Simulation summary

compound & symmetry & case & functional & result & experiment \\
\hline
PdLiTe & P4/nmm, tetragonal & - & r2SCAN+rVV10 & bulk elastic modulus 50 GPa & - \\
AgTl$_2$SbTe$_4$ & I$\bar{4}$2m, tetragonal & - & r2SCAN+rVV10 & net magnetic moment μ 0.00 μB/atom & - \\
TiCdBaS$_4$ & I$\bar{4}$, tetragonal & - & DFT-PBE & E$_f$ -1.33 eV per atom & - \\
ZnMn2O3 & Cc & - & DFT-r2SCAN & E$_f$ -1.80 eV per atom & - \\
KCs$_3$HBr$_5$ & P6$_3$/m, hexagonal & - & the Bethe-Salpeter equation (on r2SCAN's bands) & Bethe-Salpeter binding energy E$_b$ of the first singlet exciton 0.949 eV; first bright exciton energy above S$_1$ 2 meV; energy of the first non-dark singlet exciton relative to the lowest singlet 2 meV; total oscillator strength of the lowest bright exciton 3.96 per nm³; oscillator strength of the first bright exciton along its strongest polarization direction 11.9 per nm³; exciton singlet–triplet splitting 925.6 meV & - \\
hexagonal-diamond Ge & P63/mmc & at 3 GPa & DFT-PBEsol & bulk elastic modulus 82 GPa & Ge (diamond, Fd-3m) at ambient pressure: bulk modulus 75 GPa (single crystal, adiabatic) \\
SnSe grown at 700 °C (anion share 0.9) with K at a doping level of 10^18.5 cm⁻³ & - & - & r2SCAN & base-10 logarithm of the hole concentration per cm³ 20.35; log10 of the compensating charge concentration in cm⁻³ 15.66; dopant supersaturation -0.221 eV & - \\
ruthenium aluminide & Pm$\bar{3}$m, cubic & cell parameters taken from RuSi & DFT-PBEsol & bulk resistivity at room temperature 5.4 uOhm cm & unstrained RuAl (Pm-3m): resistivity 14.3 μΩ cm (polycrystal, 300 K, van der Pauw) \\
Ga$_3$CuLa & I4mm, tetragonal & - & DFT-r2SCAN & mean atomic volume 19.1 A^3/atom & volume 19.17 Å³/atom (293 K, diffraction) \\
VSeCl & I$\bar{4}$m2, tetragonal & - & DFT-r2SCAN & computed minimum direct band gap 0.68 eV & - \\
Pb$_2$Na$_2$O$_3$ & R3c, rhombohedral & - & r2SCAN, averaged at 300 K & ⟨m$_h$*⟩ 1.40 m0 & - \\
ordered GaSe$_{0.25}$S$_{0.75}$ & P3m1, trigonal & - & r2SCAN+rVV10 & ρ 4.22 g/cc; energy relative to competing phases 16 meV/atom; cohesion energy 3.74 eV per atom & - \\